First-principles data

compound; space group; functional; result; experiment
Y2ScAlO6; P21/c; HSE06 hybrid DFT; "calculated Eg^dir 6.47 eV; calculated SOC-corrected band gap 6.29 eV"; -
monoclinic In(TeO₃)F; P2₁/c, monoclinic; HSE06 hybrid DFT; "calculated Eg^dir 4.97 eV; calculated SOC-corrected band gap 4.83 eV; calculated lowest direct energy gap with spin–orbit effects 4.95 eV"; -
monoclinic Cs₄(CN)I₃; Cm, monoclinic; r2SCAN meta-GGA; calculated Eg^dir 4.27 eV; -
monoclinic Na₂UGeSe₄; P2/m, monoclinic; r²SCAN+rVV10; "calculated Eg^dir 0.78 eV; calculated SOC-corrected band gap 0.57 eV"; -
monoclinic RbNaFeBr₄; P2₁, monoclinic; HSE06 hybrid DFT; calculated Eg^dir 3.65 eV; -
Tl4Ca3O9; Cm; r²SCAN0; "calculated Eg^dir 3.22 eV; ρ 8.20 g/cm^3; E_hull (compound itself excluded from the hull) 1 meV per atom"; -
trigonal AgGaP₂Se₆; P3̄1c, trigonal; HSE06 hybrid DFT; "calculated Eg^dir 1.42 eV; calculated SOC-corrected band gap 1.36 eV"; "AgGaP2Se6 (α, orthorhombic, Pbca): band gap = 2.6 eV; AgGaP2Se6 (β, trigonal): band gap = 1.91 eV"
triclinic C₇H₆ClFN₂S; P1̄, triclinic; r²SCAN+rVV10; calculated Eg^dir 3.45 eV; -
NaCl-type thallium monoiodide; -; HSE06 hybrid DFT; "calculated Eg^dir 2.59 eV; calculated SOC-corrected band gap 2.22 eV; calculated lowest direct energy gap with spin–orbit effects 2.22 eV"; TlI (Cmcm): band gap = 2.87 eV (single crystal, 2 K, polarised reflectance), band gap = 2.8 eV
monoclinic C₇H₅Br₂O₂Re; P2₁/m, monoclinic; r²SCAN+rVV10; "calculated Eg^dir 2.09 eV; calculated SOC-corrected band gap 1.80 eV"; -
Mg2InSbN4; Pmn21; GW (G0W0 from r²SCAN); "calculated Eg^dir 2.52 eV; Z(VBM) 0.75; quasiparticle residue at the bottom of the conduction band 0.80; calculated SOC-corrected band gap 2.52 eV; calculated lowest direct energy gap with spin–orbit effects 2.52 eV"; -
triclinic NaMo₂O₄; P1̄, triclinic; HSE06 hybrid DFT; "calculated Eg^dir 0.92 eV; ρ 5.42 g/cm^3; E_hull (compound itself excluded from the hull) -47 meV per atom"; -